DFT results

formula & symmetry & system & functional & result & experiment \\
\hline
Hf$_2$TiS$_4$Se$_2$ & Cm & +1% biaxial strain in the (001) plane & HSE06+D3 & cell parameter a 18.79 Å; b-axis length 3.624 Å; c lattice constant 6.070 Å; crystal density 5.551 g/cm^3; average nearest-neighbor distance 2.502 Å; d$_{min}$(Ti–first shell) 2.437 Å & - \\
HfZn$_3$Ga$_3$ & R$\bar{3}$m & -0.5% biaxial strain in the (0001) plane & DFT-r2SCAN & cell parameter a 5.475 Å; c lattice constant 14.21 Å; crystal density 7.882 g/cm^3; average nearest-neighbor distance 2.738 Å; d$_{min}$(Hf–first shell) 2.738 Å; maximum first-shell Hf–neighbour separation r$_{max}$ 2.848 Å & - \\
Hg$_2$GeSiP$_4$ & I$\bar{4}$ & C substituting for P, 1 in 20 & DFT-r2SCAN & cell parameter a 5.650 Å; c lattice constant 10.65 Å; ⟨d⟩ from the doped site to its 4 NNs 2.088 Å; change in cell volume per atom -2.322 % & - \\
BaAg2 & Cmmm & Zn substituting for Ag, 1 in 16 & DFT-PBEsol & cell parameter a 4.778 Å; b-axis length 8.279 Å; c lattice constant 4.279 Å; ⟨d⟩ from the doped site to its 3 NNs 2.658 Å; change in cell volume per atom -0.443 % & - \\
Mg$_2$Zn$_3$Se$_4$Te & Imm2 & at 8 GPa & DFT-r2SCAN & cell parameter a 3.979 Å; b-axis length 4.007 Å; c lattice constant 28.35 Å; crystal density 5.056 g/cm^3; average nearest-neighbor distance 2.425 Å; d$_{min}$(Zn–first shell) 2.387 Å & - \\
Ba$_2$TeSe$_2$ & I4/mmm & - & DFT-HSE06 & cell parameter a 4.553 Å; c lattice constant 16.74 Å; crystal density 5.361 g/cm^3; average nearest-neighbor distance 3.007 Å & - \\
Ru$_2$IrCo$_3$Ni$_2$ & Pmmm & -0.75% biaxial strain in the (001) plane & DFT-PBEsol & cell parameter a 3.548 Å; b-axis length 3.577 Å; c lattice constant 7.269 Å; crystal density 12.39 g/cm^3; average nearest-neighbor distance 2.507 Å; d$_{min}$(Ni–first shell) 2.496 Å & - \\
Heusler FeCo$_2$Ga & - & +1.5% uniaxial strain along [111] & DFT-r2SCAN & cell parameter a 5.688 Å; crystal density 8.788 g/cm^3; average nearest-neighbor distance 2.453 Å; d$_{min}$(Fe–first shell) 2.453 Å; maximum first-shell Fe–neighbour separation r$_{max}$ 2.494 Å; average transverse strain -0.306 % & unstrained FeCo2Ga (Fm-3m): a = 5.741 Å (polycrystal, 295 K, powder X-ray diffraction) \\
CsCdAuS$_2$ & Cmme & - & DFT (LDA) & cell parameter a 6.367 Å; b-axis length 13.469 Å; c lattice constant 6.028 Å & a = 6.583, b = 14.055, c = 6.037 Å (diffraction, on the paper's own axes) \\
MgCu4Sn & F-43m & - & DFT-r2SCAN & cell parameter a 6.989 Å; crystal density 7.727 g/cm^3; average nearest-neighbor distance 2.607 Å; d$_{min}$(Mg–first shell) 2.897 Å; maximum first-shell Mg–neighbour separation r$_{max}$ 3.026 Å & a = 7.044 Å (cubic, ordered Cu2Mg (C15) type, X-ray diffraction) \\
NaB$_{15}$ & Imma & - & r²SCAN-L & cell parameter a 5.836 Å; b-axis length 10.257 Å; c lattice constant 8.437 Å & a = 5.847, b = 10.298, c = 8.415 Å (diffraction, on the paper's own axes) \\
Ca3Mn2O5 & Immm & - & DFT-r2SCAN & cell parameter a 3.290 Å; b-axis length 3.809 Å; c lattice constant 19.77 Å; crystal density 4.157 g/cm^3; average nearest-neighbor distance 2.054 Å & - \\
ScC$_3$O$_6$H$_3$ & R3m & - & DFT-r2SCAN & cell parameter a 10.03 Å; c lattice constant 3.851 Å; crystal density 2.672 g/cm^3; average nearest-neighbor distance 1.258 Å & - \\
KBO$_2$ & R$\bar{3}$c & - & B3LYP & cell parameter a 12.823 Å; c lattice constant 7.554 Å & a = 12.79, c = 7.33 Å \\
KLaTi2O6 & Imm2 & - & DFT-r2SCAN & cell parameter a 5.523 Å; b-axis length 7.785 Å; c lattice constant 5.536 Å & - \\
Si$_3$CSn$_2$ & Imm2 & - & DFT-r2SCAN & cell parameter a 3.805 Å; b-axis length 3.913 Å; c lattice constant 16.65 Å; crystal density 4.470 g/cm^3; average nearest-neighbor distance 2.316 Å; d$_{min}$(C–first shell) 2.109 Å & - \\
γ-Ti$_3$O$_5$ & - & - & DFT-r2SCAN & cell parameter a 10.09 Å; b-axis length 5.029 Å; c lattice constant 7.201 Å & a = 10.115, b = 5.074, c = 7.182 Å (on the paper's own axes) \\
Tl$_2$Cu$_2$ZrSe$_4$ & C2/m & +0.5% biaxial strain in the (001) plane & DFT-HSE06 & cell parameter a 14.51 Å; b-axis length 3.960 Å; c lattice constant 7.934 Å; crystal density 7.269 g/cm^3; average nearest-neighbor distance 2.652 Å; d$_{min}$(Se–first shell) 2.444 Å & - \\
InAl4PAs4 & Imm2 & - & DFT-r2SCAN & cell parameter a 4.043 Å; b-axis length 4.043 Å; c lattice constant 28.62 Å & - \\
Sn$_2$S$_3$Te & P3m1 & - & r²SCAN+D3(BJ) & cell parameter a 3.755 Å; c lattice constant 24.72 Å & - \\
Be2Ge2PSbAs2 & C2 & - & DFT-r2SCAN & cell parameter a 12.21 Å; b-axis length 5.478 Å; c lattice constant 5.470 Å; crystal density 4.724 g/cm^3; average nearest-neighbor distance 2.272 Å & - \\
SnGe$_8$C & R3m & - & DFT-r2SCAN & cell parameter a 3.945 Å; c lattice constant 48.60 Å; crystal density 5.412 g/cm^3; average nearest-neighbor distance 2.346 Å & - \\
defect chalcopyrite HgGa2Se4 & I-4 & - & r²SCAN+rVV10 & cell parameter a 5.756 Å; c lattice constant 10.782 Å & a = 5.715, c = 10.78 Å (defect chalcopyrite, 298 K) \\
tetragonal Ce1 Cu2 Si2 & No. 139 & - & optB86b-vdW & cell parameter a 4.073 Å; c lattice constant 9.772 Å & a = 4.1, c = 9.924 Å (ThCr2Si2 type, powder, 300 K, X-ray diffraction) \\
Cs$_2$Tl$_2$NiPdSe$_4$ & Pmm2 & - & DFT-r2SCAN & cell parameter a 3.688 Å; b-axis length 8.179 Å; c lattice constant 10.01 Å; crystal density 6.357 g/cm^3; average nearest-neighbor distance 2.799 Å & - \\
A15 Zr$_3$Au & - & - & r²SCAN-L & cell parameter a 5.524 Å & a = 5.482 Å (A15) \\
NaBaAgSnSe$_4$ & I$\bar{4}$ & - & DFT-r2SCAN & cell parameter a 7.461 Å; c lattice constant 8.400 Å; crystal density 4.992 g/cm^3; average nearest-neighbor distance 2.714 Å & - \\
Cd$_2$SSe & P$\bar{4}$m2 & +3% biaxial strain in the (110) plane & DFT-r2SCAN & cell parameter a 4.220 Å; c lattice constant 6.187 Å; crystal density 5.078 g/cm^3; average nearest-neighbor distance 2.596 Å; d$_{min}$(Cd–first shell) 2.575 Å; maximum first-shell Cd–neighbour separation r$_{max}$ 2.658 Å & - \\
Ca$_3$NiGa$_3$ & P$\bar{1}$ & Sc substituting for Ca (next to 6 Ga and 2 Ni), 1 in 12 & DFT-r2SCAN & cell parameter a 4.118 Å; b-axis length 5.894 Å; c lattice constant 14.00 Å; ⟨d⟩ from the doped site to its 8 NNs 2.987 Å; change in cell volume per atom -2.052 % & - \\
CoNiAs & F$\bar{4}$3m & - & DFT-r2SCAN & cell parameter a 5.367 Å & - \\
ZrTiTe$_4$ & P2/m & Ru substituting for Ti, 1 in 4 & r²SCAN+rVV10 & cell parameter a 6.719 Å; b-axis length 3.853 Å; c lattice constant 6.611 Å; ⟨d⟩ from the doped site to its 6 NNs 2.756 Å; change in cell volume per atom -1.998 % & - \\
A-type Pr$_2$O$_3$ & - & - & revPBE+D3 & cell parameter a 3.892 Å; c lattice constant 6.080 Å & a = 3.86, c = 6.018 Å (La2O3 type) \\